compound	space group	system	method	result	expt.
VMn2	I4/mmm	-	PBE	volume 11.5 Å³ per atom	-
bismuth molybdenum oxide (Bi2MoO6)	I-42m	-	r2SCAN	density 7.19 g/cm³; energy above competing phases 115 meV/atom; cohesive energy 4.63 eV/atom	Bi2MoO6 (koechlinite, Pca21): density = 8.281 g/cm³ (X-ray density)
niobium tungsten carbide (NbWC)	P4/nmm	-	LAK	density of states within about 0.2 eV of the Fermi level 0.436 states/eV per atom	-
ordered W0.25Mo0.75N	P-6m2	-	PBEsol	density of states within about 0.2 eV of the Fermi level 0.359 states/eV per atom; shear modulus (Hill average) 238.4 GPa; Young's modulus (Hill average) 592.6 GPa; elastic constant C11 666.8 GPa; elastic constant C12 226.3 GPa; elastic constant C13 219.6 GPa	-
(C, Si) pair in the Al12Ga24N36 host	-	-	HSE06 with charge correction, and PBE+U band edges corrected to HSE06	level above the valence edge 0.6132 eV	-
O1-lithium titanium disulfide	-	+0.8% biaxial strain in the (11-20) plane	PBEsol	density of states within about 0.2 eV of the Fermi level 0.489 states/eV per atom; mean Fermi velocity 3.882 10⁵ m/s; Drude plasma energy (mean over directions) 3.862 eV; resistivity times mean free path, ρλ (mean over directions) 14.33 10⁻¹⁶ Ω m²; energy relative to the unstrained cell 0.968 meV/atom; mean in-plane stress, positive in tension 1.227 GPa	-
ScNbO4 (scandium orthoniobate)	P-4m2	-	GW (G₀W₀@PBE)	calculated band gap 3.03 eV	ScNbO4 (monoclinic wolframite-type, P2/c): band gap = 4.8 eV (powder, UV-vis diffuse reflectance)
Ti5Rh9 intermetallic	P-1	-	r2SCAN	formation energy -0.78 eV per atom	-